First-principles data

hexagonal La(0001)/GaSe(0001) [P6$_3$/mmc] was studied in r2SCAN+rVV10, where its shortest interfacial contact distance equals 3.04 angstrom and its interface dipole potential equals -2.05 eV.

Within HSE06, N$_{i}$ in melt-quenched amorphous Si$_{0.4}$N$_{0.4}$O$_{0.2}$ (remark: this method missed its lab check in oxides; a learned potential made the glass; only 3 of 6 sites gave a value) is found to have a trap level σ over sites (vertical transition -2 → -1, energies from E$_v$) of 0.29 eV.

Within r2SCAN+U, CrTiV2O6 in R3 is found to have a chromium electric field gradient (V$_{zz}$) of -0.47 ×10²¹ V/m², a Cr quadrupolar asymmetry parameter η$_Q$ of 0.00, an absolute value of the nuclear quadrupole coupling constant of chromium of 1.72 MHz, a highest zero-field quadrupole resonance frequency of the Cr nuclei of 0.859 MHz, a titanium electric field gradient (V$_{zz}$) of 0.26 ×10²¹ V/m² and a Ti quadrupolar asymmetry parameter η$_Q$ of 0.00.

As measured, Na3Sb (P63/mmc) has a volume of 29.48 Å³/atom (diffraction). Within PBE, hexagonal sodium antimonide in P6$_3$/mmc, #194 is found to have a volume per atom of 29.8 A^3/atom.

Within r2SCAN with HSE06 band edges, H$_{i}$ in K2NiF4-type HfO$_4$Sr$_2$ (remark: The perfect crystal gains by a distortion that a defect or a carrier set off in another calculation, so it is probably unstable at 0 K, and these numbers are for the undistorted form) is found to have a transition level (+/−) above E$_v$ of 3.18 eV and a transition level (+/−) below E$_c$ of 2.08 eV.

Sc3Co2Cu in P4/mmm was studied in r2SCAN + SOC, where its orbital magnetic moment of cobalt with spins along c equals 0.042 μ_B, its orbital magnetic moment of copper with spins along c equals 0.001 μ_B, its m$_L$(Co) with spins along the a direction equals 0.043 μ_B and its m$_L$(Cu) with spins along the a direction equals 0.004 μ_B.

C$_4$Ca$_3$Co in C2/m, #12 was studied in r2SCAN, where its shear modulus equals 32.3 GPa, its Young modulus equals 84.9 GPa, its Poisson's ratio (μ) equals 0.31, its crystallographic density D$_x$ equals 3.11 g/cc, its B equals 73.6 GPa and its universal elastic anisotropy (A$_U$) equals 5.9.

Within r2SCAN, Pd$_4$Zn$_3$ in R$\bar{3}$, #148 is found to have a palladium 4d density of states at the Fermi energy per eV per palladium atom of 0.28 and a zinc 3d density of states at the Fermi energy per eV per zinc atom of 0.006.

Within r2SCAN, a Pt$_2$SbY$_5$(001) slab in I4/mcm, #140 (terminated by a half-occupied layer of Sb, with 2 Y beneath) is found to have an outward displacement of the outermost Sb atoms relative to the slab centre of -0.24 angstrom.

AcCdCr$_2$O$_8$ in I$\bar{4}$m2, #119 was studied in r2SCAN+U, where its m$_e$* (DOS) equals 2.1 mₑ, its electron effective density of states (Nc) at room temperature equals 7.7e+19 per cm³, its energy separation to the next conduction band of the same spin equals 0.18 eV, its hole effective mass equals 12 mₑ, its valence band DOS mass equals 9.3 mₑ and its hole effective density of states (Nv) at room temperature equals 7.2e+20 per cm³.

Within r2SCAN, Pt$_4$Y$_3$Zn$_2$ in C2/m, #12 is found to have a R(450 nm) of 48 %, a R(550 nm) of 49 %, a R(633 nm) of 53 % and a R(650 nm) of 54 %.

MgZn4SeS2Te2 in Cm was studied in r2SCAN, where its electron effective mass equals 0.17 mₑ.

Ni3As2 in Ibam was studied in r2SCAN, where its absorption cross section per unit volume of a small sphere in water from 400 to 700 nm equals 15 μm²/μm³ and its absorption cross section per unit volume of a small sphere in water from 700 to 1350 nm equals 4.0 μm²/μm³.

Within r2SCAN, Ir$_2$Pd$_3$Ti$_4$ in C2/m, #12 is found to have a magnetization M of 0.16 Bohr magnetons per atom.

FeRh$_9$Sc$_2$ in P4/mmm, #123 was studied in r2SCAN + SOC, where its magnetic anisotropy energy density equals -0.42 MJ/m³, its magneto-crystalline anisotropy energy E$_{MCA}$ equals -0.45 meV per magnetic atom and its spin magnetization equals 0.29 T.

AlBa$_2$Ge in R3m, #160 was studied in HISS (remark: without LO-TO splitting), where its top zone-centre optical mode equals 309 cm-1.